BeCo₃W₂ (space group P6₃/mmc) by r2SCAN => largest atom-resolved magnetic moment 1.83 Bohr magnetons, saturation magnetization 0.98 T, absolute spin polarisation at the Fermi level 34 %, energy advantage of parallel spin alignment over the best alternative arrangement 21 meV per magnetic atom
thiospinel Ti₂CuS₄ by r2SCAN => largest atom-resolved magnetic moment 0.31 Bohr magnetons, saturation magnetization 0.07 T, absolute spin polarisation at the Fermi level 55 %, energy advantage of parallel spin alignment over the best alternative arrangement 7 meV per magnetic atom
NbF₃ (space group Pm-3m) by r2SCAN => largest atom-resolved magnetic moment 1.04 Bohr magnetons, saturation magnetization 0.33 T, absolute spin polarisation at the Fermi level 100 %, energy advantage of parallel spin alignment over the best alternative arrangement 18 meV per magnetic atom
RuNa₄O₄ (space group I4/m) by r2SCAN => largest atom-resolved magnetic moment 1.81 Bohr magnetons, saturation magnetization 0.38 T
Fe₁₅Mn₃₉GeB (space group P1) by r2SCAN => largest atom-resolved magnetic moment 3.61 Bohr magnetons, saturation magnetization 0.00 T, absolute spin polarisation at the Fermi level 0.00 %
GaCr₃Ti₃Ge₂ (space group Pnma) by r2SCAN => largest atom-resolved magnetic moment 2.66 Bohr magnetons, saturation magnetization 0.00 T, absolute spin polarisation at the Fermi level 0.00 %, energy advantage of parallel spin alignment over the best alternative arrangement -251 meV per magnetic atom
inverse Heusler CoFe₂Si (space group F-43m) by r2SCAN => largest atom-resolved magnetic moment 2.81 Bohr magnetons, saturation magnetization 1.42 T, absolute spin polarisation at the Fermi level 13 %, energy advantage of parallel spin alignment over the best alternative arrangement 126 meV per magnetic atom; vs measured: saturation moment per atom = 1.248 μB (inverse Heusler Xa (Hg2CuTi type))
VAl₃O₆ (space group R-3) by r2SCAN+U (remark: the magnetic order is undecided) => largest atom-resolved magnetic moment 1.47 Bohr magnetons, saturation magnetization 0.00 T
FeMn₃Ge₂ (space group Ibam) by r2SCAN => largest atom-resolved magnetic moment 3.72 Bohr magnetons, saturation magnetization 0.00 T, absolute spin polarisation at the Fermi level 0.00 %, energy advantage of parallel spin alignment over the best alternative arrangement -18 meV per magnetic atom
Sc2Ti3Ge4 (space group P21/c) by r2SCAN => largest atom-resolved magnetic moment 0.50 Bohr magnetons, saturation magnetization 0.12 T, absolute spin polarisation at the Fermi level 1 %, energy advantage of parallel spin alignment over the best alternative arrangement 5 meV per magnetic atom
CsMn2SbBr2 (space group P-42m) by r2SCAN (remark: the magnetic order is undecided) => largest atom-resolved magnetic moment 4.34 Bohr magnetons, saturation magnetization 0.00 T, energy advantage of parallel spin alignment over the best alternative arrangement -217 meV per magnetic atom
ZnSc₂Te (space group Cmcm) by r2SCAN (remark: the magnetic order is undecided) => largest atom-resolved magnetic moment 0.13 Bohr magnetons, saturation magnetization 0.06 T, absolute spin polarisation at the Fermi level 19 %, energy advantage of parallel spin alignment over the best alternative arrangement 2 meV per magnetic atom